{"compound": "CrF2", "space_group": "Cmce", "method": "r2SCAN+U", "calculated band gap [eV]": 2.99}
{"compound": "3C-GaP", "system": "-2.25% (001) biaxial strain, out-of-plane dimension fixed", "method": "GW (G0W0@PBE)", "calculated band gap [eV]": 1.89, "experimental value": "unstrained GaP (F-43m): band gap 2.26 eV (300 K)"}
{"compound": "elpasolite Cs2NaBiF6", "space_group": "Fm-3m", "method": "DD-r2SCANH with spin-orbit coupling", "calculated band gap [eV]": 7.69}
{"compound": "half-Heusler NiSbY", "system": "external pressure of 1 GPa", "method": "PBEsol+SOC", "calculated band gap [eV]": 0.28}
{"compound": "PS4Y", "space_group": "I-4", "system": "using the InPS4 cell parameters", "method": "HSE06@PBE", "calculated band gap [eV]": 3.27}
{"compound": "SrSb2", "space_group": "P21/m", "method": "HSE06 hybrid DFT", "calculated band gap [eV]": 0.00}
{"compound": "3C-AlN (110)", "system": "film 4.6 angstroms in thickness", "method": "DFT (PBEsol)", "calculated band gap [eV]": 1.62, "experimental value": "bulk AlN (zincblende, F-43m): band gap 5.4 eV (0 K)"}
{"compound": "CsAu", "space_group": "Fm-3m", "method": "HSE06 hybrid DFT", "calculated band gap [eV]": 2.36, "experimental value": "CsAu (Pm-3m): optical gap 2.5 eV (strong excitonic absorption threshold, weaker absorption at lower energies, optical absorption)"}
{"compound": "rock-salt PbSe", "space_group": "Fm-3m", "system": "+1.2% uniaxial strain along [001]", "method": "GW (G0W0@PBEsol)", "calculated band gap [eV]": 0.62, "experimental value": "unstrained PbSe (Fm-3m): band gap 0.28 eV (300 K)"}
{"compound": "B5CK", "space_group": "Ima2", "method": "DFT (PBE)", "calculated band gap [eV]": 1.31}
{"compound": "B1 MgO", "method": "DFT-LDA", "calculated band gap [eV]": 4.62, "experimental value": "band gap 7.77 eV (rocksalt, 300 K)"}
{"compound": "PbSbO2I", "space_group": "Cmcm", "method": "HSE06 hybrid DFT", "calculated band gap [eV]": 2.50, "experimental value": "PbSbO2I (alloy, I4/mmm): band gap 2.48 eV (UV/Vis diffuse reflectance)"}
{"compound": "B5Ru4", "space_group": "P6_3/mmc", "method": "r2SCAN meta-GGA", "calculated band gap [eV]": 0.00}
{"compound": "rock-salt CZr", "system": "biaxially strained by -1.5% in the (001) plane", "method": "r2SCAN meta-GGA", "calculated band gap [eV]": 0.00}
{"compound": "InTeBr", "space_group": "P21/c", "method": "HSE06 hybrid DFT", "calculated band gap [eV]": 2.42}
{"compound": "B2 AuZn", "space_group": "Pm-3m", "system": "biaxially strained by +1.6% in the (001) plane", "method": "DFT-LDA", "calculated band gap [eV]": 0.00, "experimental value": "unstrained AuZn (CsCl type, Pm-3m): band gap 0 eV (a metal, no gap)"}
{"compound": "ordered Sc0.5In0.5N", "space_group": "C2/m", "method": "mBJ", "calculated band gap [eV]": 2.67}
{"compound": "SnWO4", "space_group": "I41/a", "method": "HSE06 hybrid DFT", "calculated band gap [eV]": 3.22, "experimental value": "SnWO4 (β (cubic), P213): band gap 2.7 eV (direct, approximate)"}
{"compound": "Mn8O21Sr8", "space_group": "P2/m", "method": "r2SCAN+U", "calculated band gap [eV]": 0.19}
{"compound": "Mo2O8PbSr", "space_group": "I-4", "method": "GW (G0W0@PBE)", "calculated band gap [eV]": 4.78}
{"compound": "M-NbO4Y", "method": "HSE06@PBE", "calculated band gap [eV]": 5.57, "experimental value": "band gap 4.56 eV (monoclinic fergusonite, powder, 300 K, diffuse reflectance)"}
{"compound": "AgCl2Cu", "space_group": "P3m1", "method": "r2SCAN+rVV10", "calculated band gap [eV]": 0.64}
{"compound": "Ca2HgN", "space_group": "P6_3/mmc", "method": "r2SCAN+rVV10", "calculated band gap [eV]": 0.00}
{"compound": "BeCl3Cs", "space_group": "Amm2", "method": "r2SCAN+rVV10", "calculated band gap [eV]": 5.80}
{"compound": "ilmenite-type MgO3Si (0001)", "system": "film 13.7 angstroms in thickness", "method": "revTPSS", "calculated band gap [eV]": 4.10, "experimental value": "bulk MgO3Si (enstatite, Pbca): band gap 8.8 eV (300 K, normal-incidence specular reflectance)"}
{"compound": "NiAs-type MgS", "space_group": "P63/mmc", "method": "DFT-LDA", "calculated band gap [eV]": 3.17}
{"compound": "A-type La2O3 (0001)", "system": "film 18.1 angstroms in thickness", "method": "HSE06@PBE", "calculated band gap [eV]": 5.65, "experimental value": "bulk La2O3 (P-3m1): band gap 5.9 eV"}
{"compound": "wurtzite CdS", "space_group": "P63mc", "method": "DFT (PBE)", "calculated band gap [eV]": 1.09, "experimental value": "band gap 2.42 eV (wurtzite, at Γ)"}
{"compound": "Ag3BiI6", "space_group": "P312", "method": "HSE06 hybrid DFT", "calculated band gap [eV]": 2.82}
{"compound": "CoFLi2O2", "space_group": "P-3m1", "method": "r2SCAN+U", "calculated band gap [eV]": 2.99}
{"compound": "B2NAs", "space_group": "P-4m2", "system": "+2% biaxial strain in the (001) plane, other dimensions held", "method": "HSE06 hybrid DFT", "calculated band gap [eV]": 0.86}
{"compound": "α-AlH3", "system": "external pressure of 10 GPa", "method": "GW (G0W0@PBE)", "calculated band gap [eV]": 4.67, "experimental value": "AlH3 (R-3c) at ambient pressure: optical gap 3.72 eV (powder, UV-vis diffuse reflectance absorption edge)"}